BiAsTe3 [P2_1/m, no. 11]
functional: r2SCAN+rVV10
formation energy from the elements: -0.1 eV per atom

Na2Mg2PAs [P4mm]
functional: PET-OMAD-S (machine-learned potential)
formation energy from the elements: -0.6 eV per atom

CaLuSe2 [R-3m, no. 166]
functional: r2SCAN+SOC
formation energy from the elements: -2.0 eV per atom

SrAg2SiS4 [I222, no. 23]
functional: PET-MAD-S 1.6+D3(BJ) (machine-learned potential)
formation energy from the elements: -1.1 eV per atom

Sc(O2)(PO4) [P2_1/c, no. 14]
functional: r2SCAN meta-GGA
formation energy from the elements: -2.3 eV per atom

Rb2InLaS4 [P2/m]
functional: optPBE-vdW
formation energy from the elements: -1.5 eV per atom

Mo2AlC [P-6m2, no. 187]
functional: r2SCAN meta-GGA
formation energy from the elements: -0.1 eV per atom

ZnGa3Al [P-1]
functional: r2SCAN meta-GGA
formation energy from the elements: 0.1 eV per atom

CaLa4Pt4 [I4/m, no. 87]
functional: r2SCAN meta-GGA
formation energy from the elements: -1.1 eV per atom

Gd3Al4AmO12 [Pm, no. 6]
functional: r2SCAN meta-GGA
formation energy from the elements: -3.5 eV per atom

D022 vanadium trialuminide
functional: BEEF-vdW
formation energy from the elements: -0.3 eV per atom
measured: formation enthalpy -111 kJ/mol (at 298 K, by calorimetry)

Cr2Ti6O15 [P-1, no. 2]
functional: r2SCAN+U
formation energy from the elements: -3.1 eV per atom

Cu4ZrTe4 [I-42m]
functional: r2SCAN meta-GGA
formation energy from the elements: -0.4 eV per atom

AlIn2GaO6 [P-6m2, no. 187]
functional: WC
remark: doubtful: it includes the strain energy of another functional's geometry
formation energy from the elements: -2.0 eV per atom

WTaGe2Si2 [Amm2, no. 38]
functional: DFT-LDA
formation energy from the elements: -0.3 eV per atom

MgZn2-type ScRu2
functional: r2SCAN meta-GGA
formation energy from the elements: -0.4 eV per atom

TaNbCo6Al4 [I4/mmm, no. 139]
functional: DFT (PBEsol)
formation energy from the elements: -0.5 eV per atom

HgGaAlTeSe3 [P1, no. 1]
functional: DFT (PBEsol)
formation energy from the elements: -0.5 eV per atom

Gd3YSc4O12 [Pm, no. 6]
functional: SevenNet-l3i5+D3(BJ) (machine-learned potential)
formation energy from the elements: -3.6 eV per atom

La2CrFeB8 [Amm2, no. 38]
functional: PET-OMat-S (machine-learned potential)
formation energy from the elements: -0.4 eV per atom

eulytite (bismuth orthosilicate)
functional: vdW-DF3-opt2
formation energy from the elements: -2.2 eV per atom

MoRh2Zn [P4/mmm, no. 123]
functional: r2SCAN meta-GGA
formation energy from the elements: -0.3 eV per atom

MgB2H6 [P1]
functional: r2SCAN meta-GGA
formation energy from the elements: -0.2 eV per atom

LiMn3(HSeO3)6(SeO3)2 [R-3]
functional: r2SCAN+U
formation energy from the elements: -1.2 eV per atom